Simulation summary

- Li2AgRhCl6 (space group R3): DFT-HSE06 theoretical VBM–CBM gap 2.96 eV
- C13H8ClF2NO (space group P-1): DFT-HSE06 theoretical VBM–CBM gap 3.80 eV
- RhBO3 (space group R-3c): DFT-r2SCAN theoretical VBM–CBM gap 1.58 eV
- Fe2PdI8 (space group C2/m): DFT-HSE06 theoretical VBM–CBM gap 1.84 eV
- RhPd3 (space group Pmmn): DFT-r2SCAN theoretical VBM–CBM gap 0.00 eV
- ErPdZn (space group P-62m): DFT-r2SCAN (remark: 4f levels left out) theoretical VBM–CBM gap 0.00 eV
- CoNiF2Br2 (space group Pm): PBEsol+DMFT theoretical VBM–CBM gap 4.75 eV
- Be4SeTe3 (space group P-4m2): DFT-HSE06 theoretical VBM–CBM gap 2.60 eV
- Li2YAlSeS3 (space group Pm): rSCAN theoretical VBM–CBM gap 1.77 eV
- C10H12AgN7O3 (space group P-1): DFT-HSE06 theoretical VBM–CBM gap 3.79 eV
- Sr2Ni9Ge (space group Cmmm): DFT-HSE06 theoretical VBM–CBM gap 0.00 eV
- chromium antimony triselenide (space group Pnma): r2SCAN+rVV10 theoretical VBM–CBM gap 0.86 eV [measured: band gap = 0.7 eV (polycrystal, resistivity against temperature)]
- Ca4OS3 (space group Pmn21), shear strain of +3.6% between the [100] and [010] directions: BEEF-vdW theoretical VBM–CBM gap 3.05 eV
- V2ZnN (space group R-3m), (11-20) facet, slab thickness = 7.1 Å: DFT-HSE06 theoretical VBM–CBM gap 0.00 eV
- Hg2Zn3Se4Te (space group R3m), +1% biaxial strain in the (0001) plane, other dimensions held: DFT-r2SCAN theoretical VBM–CBM gap 0.18 eV
- BiAs3O6 (space group P-1): DFT-HSE06 theoretical VBM–CBM gap 3.74 eV